r²SCAN+rVV10 gives C7H6AuCl3N2 (Cc, monoclinic) a ΔHf of -0.13 eV per atom. derived from HSE06 and from a hydrogen-like model (on r²SCAN's band mass) predicts that a Li-on-Zn substitution in Zn2GeSiP4 (I-4, tetragonal) has an energy separation between the dopant's acceptor level and the closer band edge of 0.04 eV. r²SCAN gives GdIrIn intermetallic (P-62m, hexagonal) an electric field gradient (EFG) Vzz at gadolinium nuclei of -5.54 ×10²¹ V/m², a Gd NQCC (absolute value) of 170 MHz, a highest nuclear quadrupole resonance frequency of gadolinium of 85.1 MHz, an electric field gradient (EFG) Vzz at indium nuclei of 3.87 ×10²¹ V/m² and a quadrupole asymmetry parameter for indium of 0.47. rVV10 gives C8H8Br4 (P21/c, monoclinic) (under an applied pressure of 1 GPa) a volume of 12.3 A^3/atom. Measurements on C8H8Br4 (P21/c) at ambient pressure find a volume of 13.40 Å³/atom (173 K, diffraction).